AgCu2PS4 (Pmn21), electrons | r2SCAN + SOC | maximum PF/τ at 300 K 12 ×10¹⁰ W/(m K² s) | maximum PF/τ at 600 K 26 ×10¹⁰ W/(m K² s) | maximum PF/τ at 900 K 33 ×10¹⁰ W/(m K² s)
KSc(SeO3)2 (Pnma) | HSE06 hybrid DFT | calculated electronic band gap 5.37 eV; vs observed: optical gap 5.4 eV (298 K, UV-vis diffuse reflectance)
Rb3Fe(PO4)2 (C2/m) | r2SCAN+U shifted to the HSE06 gap | RI (long-wavelength limit) 1.72 | clamped-ion dielectric permittivity ε(∞) 2.95 | refractive index at 589 nm 1.76 | double refraction at long wavelengths 0.030 | refractive-index anisotropy at 589 nm 0.034 | Abbe value 20
KPb2(CO3)2F (P6_3/mmc) | r2SCAN+rVV10 | volume 13.8 Å³ per atom; vs observed: volume 14.12 Å³/atom (296 K, diffraction)
Sr2InGe (Amm2) | r2SCAN meta-GGA | colour parameter L* 72 | a* 1 | b* -2 | CIELAB chroma C* 2
SrCuSbS3 (P2_1/m) | r2SCAN meta-GGA | nearest-neighbour bond length d(Cu–S) 2.38 Å | nearest-neighbour bond length d(Sb–S) 2.74 Å | nearest-neighbour bond length d(Sr–S) 3.03 Å
Na3NiH5 (Cmcm), (111) surface, ending in Na over Na and 2 H, from the bulk band edges | HSE06 hybrid DFT | surface ionization potential 3.04 eV
BaPd2SnSb(011) (P2_1/m) | r2SCAN meta-GGA | surface energy σ 0.80 J/m²
Ag4Sb3Te8 (C2/m) | r2SCAN+rVV10 | mean energy of the filled tellurium 5s states measured from the Fermi level -11.24 eV | 5p orbital population per Te atom (occupied states) 4.4 | mean energy of the filled tellurium 5p states measured from the Fermi level -2.77 eV
KLi2TiCl6 (P-1) | r2SCAN+U+rVV10 | asymptotic Curie temperature 0.35 K
A-site-ordered perovskite SrCu3Ti4O12 | r2SCAN+U | 3d orbital population per Cu atom (occupied states) 9.2 | normalized first moment of the occupied Cu 3d projected density of states about the VBM -3.32 eV | 3d orbital population per Ti atom (occupied states) 1.9 | normalized first moment of the occupied Ti 3d projected density of states about the VBM -3.48 eV | 2p orbital population per O atom (occupied states) 5.0 | normalized first moment of the occupied O 2p projected density of states about the VBM -2.71 eV
Co3Ni4Pt (Amm2) | r2SCAN meta-GGA | shear modulus μ 78 GPa | modulus of elasticity 211 GPa